First-principles data

compound	space group	case	measured	method	remark	result
10-micron 4H-C film with a doping level of 1E16/cm³	-	-	-	Band-to-band tunnelling model with HSE06 gap and PBE momentum matrix elements	an upper limit	base-10 logarithm of the tunnel current density at breakdown -20 A/cm²
monoclinic CaNbO₃(OH)	P2₁	-	-	HSE06 hybrid DFT	-	theoretical Eg^dir 4.57 eV
Au	-	at 3 GPa	-	DFT-LDA	-	DOS within ~0.2 eV of EF 0.278 states/eV per atom; average Fermi velocity 13.49 10⁵ m/s
AlB2-type TiB₂	P6/mmm	-	bulk modulus 260 GPa (powder, high-pressure X-ray diffraction)	DFT (PBE)	-	incompressibility 255 GPa
tetragonal HfZr₂N₃	I4/mmm	-	-	PET-OMat-S (machine-learned potential)	-	softest optical mode frequency at q = 0 (negative if unstable) 134.2 cm-1
rock-salt BaS	Fm-3m	-0.75% biaxial strain in the (111) plane	-	PET-OMat-S+D3(BJ) (machine-learned potential)	-	E(ε) − E(0) 0.762 meV atom⁻¹; ⟨σ∥⟩ (tension positive) -0.509 GPa
orthorhombic NaGe₂N₃	Imm2	-	-	r2SCAN meta-GGA	-	average volume per atom 12 Å³ per atom
orthorhombic SrMnO₃	C222₁	-	-	DFT (PBEsol)	-	ρ 5.59 g cm⁻³
orthorhombic Pd₃PtSe	Cmcm	-	-	r2SCAN meta-GGA	-	total magnetic moment per atom 0.0 μB per atom
orthorhombic K₃Hg₁₁	Immm	-	volume 27.21 Å³/atom (diffraction)	r2SCAN meta-GGA	-	average volume per atom 29 Å³ per atom
HfNb2TiO8	Cmm2	-	-	DFT (PBEsol)	doubtful	DOS within ~0.4 eV of EF 0.474 states/eV per atom; spin polarisation of the electronic states near the Fermi level 37.94 %
thortveitite-type Cd₂As₂O₇	-	-	-	r2SCAN meta-GGA	-	me* 0.31 m_0
rhombohedral CsClO₃	R3m	-	formation enthalpy -407 kJ/mol (hexagonal)	r2SCAN meta-GGA	-	E_f -0.8 eV per atom
pretulite (ScPO₄)	-	+1.5% uniaxial strain along [110], other dimensions held	-	DFT (PBEsol)	-	εs 12
trigonal ZnSiN₂	P3m1	+1% biaxial strain in the (0001) plane	-	PBEsol+U	-	directionally averaged hole effective mass (harmonic mean) 0.705 m_0; E(ε) − E(0) 2.410 meV atom⁻¹; ⟨σ∥⟩ (tension positive) 4.165 GPa
TaNbSi	P3m1	-	-	DFT (PBEsol)	-	ρ(300 K) 23 μΩ·cm